## KNiAuF₆ (I-4m2)
r²SCAN+U results
maximum magnetic moment on an individual atom: 1.63 μ_B
magnetic polarization J: 0.00 T
energy by which FM order is favored over the best competing order: -31 meV per magnetic atom

## Ca₃Mn₄N₇ (P1)
r2SCAN meta-GGA results
maximum magnetic moment on an individual atom: 3.18 μ_B
magnetic polarization J: 0.97 T

## Hf₂Fe₁₇ (R-3m)
r2SCAN meta-GGA results
maximum magnetic moment on an individual atom: 2.86 μ_B
magnetic polarization J: 1.96 T
spin polarization ratio at the Fermi energy (absolute value): 48 %
energy by which FM order is favored over the best competing order: 121 meV per magnetic atom

## RbNpO3 (Pm-3m)
r2SCAN meta-GGA results
maximum magnetic moment on an individual atom: 1.84 μ_B
magnetic polarization J: 0.00 T

## Cs₃Fe₂O₃F₃ (Cm)
r²SCAN+U results
maximum magnetic moment on an individual atom: 3.68 μ_B
magnetic polarization J: 0.00 T
energy by which FM order is favored over the best competing order: -329 meV per magnetic atom

## Sr₄Sn₃VO₁₂ (P2₁)
r²SCANh results
maximum magnetic moment on an individual atom: 0.73 μ_B
magnetic polarization J: 0.00 T
energy by which FM order is favored over the best competing order: 0.0 meV per magnetic atom

## LiRuO2 (Pnnm)
r2SCAN meta-GGA results
remark: the magnetic order is undecided
maximum magnetic moment on an individual atom: 0.10 μ_B
magnetic polarization J: 0.06 T
spin polarization ratio at the Fermi energy (absolute value): 5 %
energy by which FM order is favored over the best competing order: 1 meV per magnetic atom

## half-Heusler GdPtBi
r2SCAN meta-GGA results
maximum magnetic moment on an individual atom: 7.06 μ_B
magnetic polarization J: 0.00 T
spin polarization ratio at the Fermi energy (absolute value): 0.0 %
energy by which FM order is favored over the best competing order: -7.6 meV per magnetic atom
measured: ordered moment = 7.6 μB (half-Heusler (MgAgAs type), for Gd, 0 K, neutron powder diffraction), saturation moment per atom = 2.167 μB (single crystal, in a saturating field, 1.4 K, high-field magnetisation)

## Ca₄NiO₅ (R-3m)
r2SCAN meta-GGA results
remark: the magnetic order is undecided
maximum magnetic moment on an individual atom: 1.64 μ_B
magnetic polarization J: 0.18 T
energy by which FM order is favored over the best competing order: 0.0 meV per magnetic atom

## Sc₇IrCl₁₂ (R-3)
r²SCAN+rVV10 results
maximum magnetic moment on an individual atom: 0.31 μ_B
magnetic polarization J: 0.00 T
energy by which FM order is favored over the best competing order: 4 meV per magnetic atom

## Fe₄NiAl₈ (I4/mmm)
r2SCAN meta-GGA results
maximum magnetic moment on an individual atom: 0.79 μ_B
magnetic polarization J: 0.00 T
spin polarization ratio at the Fermi energy (absolute value): 0.0 %
energy by which FM order is favored over the best competing order: -8 meV per magnetic atom

## YFe7Al5 (Imm2)
r2SCAN meta-GGA results
maximum magnetic moment on an individual atom: 2.77 μ_B
magnetic polarization J: 0.96 T
spin polarization ratio at the Fermi energy (absolute value): 7 %
energy by which FM order is favored over the best competing order: 64 meV per magnetic atom

## strontium manganite (SrMnO₃) (Pnma)
r2SCAN meta-GGA results
maximum magnetic moment on an individual atom: 2.39 μ_B
magnetic polarization J: 0.00 T
energy by which FM order is favored over the best competing order: -143 meV per magnetic atom
measured: SrMnO3 (cubic, Pm-3m): ordered moment = 2.6 μB (for Mn, 77 K)

## FeAlF6 (Fm-3m)
r²SCAN+U results
maximum magnetic moment on an individual atom: 4.14 μ_B
magnetic polarization J: 0.00 T
energy by which FM order is favored over the best competing order: -4.4 meV per magnetic atom

## Mg₃Co₄Ge₄ (Immm)
r2SCAN meta-GGA results
maximum magnetic moment on an individual atom: 1.38 μ_B
spin polarization ratio at the Fermi energy (absolute value): 0.0 %

## FeVO₃ (R-3)
r²SCAN+U results
maximum magnetic moment on an individual atom: 3.87 μ_B
magnetic polarization J: 0.69 T
energy by which FM order is favored over the best competing order: -182 meV per magnetic atom
measured: FeVO3 (phase not stated): saturation moment per atom = 0.03 μB (4.2 K, at 11 kG, weak net moment, vibrating coil magnetometer)

## Ba₃MgRe₂O₉ (P-3m1)
r2SCAN meta-GGA results
maximum magnetic moment on an individual atom: 0.69 μ_B
magnetic polarization J: 0.00 T
energy by which FM order is favored over the best competing order: -67 meV per magnetic atom

## TlCrTe₂ (P-3m1)
r²SCAN+rVV10 results
remark: the magnetic order is undecided
maximum magnetic moment on an individual atom: 3.25 μ_B
magnetic polarization J: 0.00 T
spin polarization ratio at the Fermi energy (absolute value): 0.0 %
energy by which FM order is favored over the best competing order: -1 meV per magnetic atom

## Ba2FeTaO6 (R-3m)
r2SCAN meta-GGA results
maximum magnetic moment on an individual atom: 3.77 μ_B
magnetic polarization J: 0.00 T
energy by which FM order is favored over the best competing order: -260 meV per magnetic atom

## Li₂CoO₂ (P-4m2)
r2SCAN meta-GGA results
maximum magnetic moment on an individual atom: 2.32 μ_B
magnetic polarization J: 0.00 T
energy by which FM order is favored over the best competing order: -92 meV per magnetic atom

## U3Sb4Te2 (Immm)
DFT (PBE) results
maximum magnetic moment on an individual atom: 2.07 μ_B
magnetic polarization J: 0.08 T
spin polarization ratio at the Fermi energy (absolute value): 68 %
energy by which FM order is favored over the best competing order: -25 meV per magnetic atom

## La₄Si₃ (C2/c)
r2SCAN meta-GGA results
remark: the magnetic order is undecided
maximum magnetic moment on an individual atom: 0.22 μ_B
magnetic polarization J: 0.16 T
spin polarization ratio at the Fermi energy (absolute value): 16 %
energy by which FM order is favored over the best competing order: 3 meV per magnetic atom

## MgMn3C (Pm-3m)
DFT (PBE) results
maximum magnetic moment on an individual atom: 2.11 μ_B
magnetic polarization J: 1.34 T
spin polarization ratio at the Fermi energy (absolute value): 43 %
energy by which FM order is favored over the best competing order: 39 meV per magnetic atom

## FeB₃ (C2/m)
r2SCAN meta-GGA results
remark: the magnetic order is undecided
maximum magnetic moment on an individual atom: 0.69 μ_B
magnetic polarization J: 0.00 T
spin polarization ratio at the Fermi energy (absolute value): 0.0 %
energy by which FM order is favored over the best competing order: -3 meV per magnetic atom